First-principles data

MnNi7 (Fm-3m) (at 8 GPa) was studied in PBEsol, where its average volume per atom equals 10.3 A^3/atom.
Within r2SCAN, hexagonal ZrCuGa (P6₃/mmc) is found to have an average volume per atom of 16.5 A^3/atom.
cubic RuPtCuAl (F-43m) was studied in HSEsol (remark: doubtful), where its average volume per atom equals 13.7 A^3/atom.
orthorhombic BaPbTi₂O₆ (Pmm2) was studied in PBEsol, where its average volume per atom equals 12.6 A^3/atom.
Within r2SCAN, cubic LiTlMg₆O₈ (Fm-3m) is found to have an average volume per atom of 9.9 A^3/atom.
Sc3Co2ZnIn3 (P-6) was studied in r2SCAN, where its average volume per atom equals 18.3 A^3/atom.
Within r2SCAN, monoclinic RaLaZnRuO₆ (Cm) is found to have an average volume per atom of 13.1 A^3/atom.
Within MACE-MPA-0 (machine-learned potential), tetragonal CSi₇ (P-4m2) (uniaxial [110] strain of -1.5%) is found to have an average volume per atom of 17.4 A^3/atom.
monoclinic ordered Ba₀.₅Sr₀.₅SO₃ (C2/c) was studied in r2SCAN, where its average volume per atom equals 15.9 A^3/atom.
tetragonal TiMoCo₃Ga₃ (P-4m2) was studied in PET-OMat-S (machine-learned potential), where its average volume per atom equals 13.2 A^3/atom.
Within r2SCAN, tetragonal La₂Rh₄AlSi₃ (P-4m2) is found to have an average volume per atom of 17.8 A^3/atom.
Within r²SCAN+rVV10, CrHfTe4 (P2/m) is found to have an average volume per atom of 28.5 A^3/atom.
LaOBr (P4/nmm) was studied in PBE (remark: it relaxed far from the starting structure), where its average volume per atom equals 24.6 A^3/atom. In the lab, it shows a volume of 21.07 Å³/atom (diffraction).
orthorhombic RuWO₅ (Amm2) ((100)-plane biaxial strain: -0.75%) was studied in r2SCAN, where its average volume per atom equals 12.7 A^3/atom.
Within PET-OMAD-S+D3(BJ) (machine-learned potential), triclinic C₈H₇BrO₂ (P-1) ((001)-plane biaxial strain: +1%) is found to have an average volume per atom of 10.1 A^3/atom. As measured, unstrained C8H7BrO2 (P-1) has a volume of 10.70 Å³/atom (173 K, diffraction).
tetragonal NOIF₄ (I4cm) (at 1 GPa) was studied in HSE06+D3, where its average volume per atom equals 15.6 A^3/atom.
tetragonal La₂Rh₄Ge₃Bi (P-4m2) was studied in r2SCAN, where its average volume per atom equals 19.8 A^3/atom.
Within HSE06, trigonal SnSi₆C (P3m1) (at 5 GPa) is found to have an average volume per atom of 18.2 A^3/atom.
Within PBEsol, rhombohedral TiVMo₂O₆ (R3) (remark: doubtful: it relaxed to a cell whose proportions differ from the given one's by over 8%) is found to have an average volume per atom of 10.2 A^3/atom.
Within r2SCAN, monoclinic CoRuS₄ (P2₁/c) is found to have an average volume per atom of 14.6 A^3/atom.
Within PBEsol, VMnFeGa (F-43m) is found to have an average volume per atom of 11.5 A^3/atom.
Within PBEsol, trigonal Ba₂NiPt₂ (P-3m1) is found to have an average volume per atom of 30.8 A^3/atom.
tetragonal Ca₂YCu₃ (P4/mmm) was studied in PBEsol, where its average volume per atom equals 21.0 A^3/atom.
tetragonal MgO (P4₂/mnm) was studied in PBEsol, where its average volume per atom equals 12.4 A^3/atom. In experiments on MgO (Fm-3m), the volume is 9.31 Å³/atom (296 K, diffraction).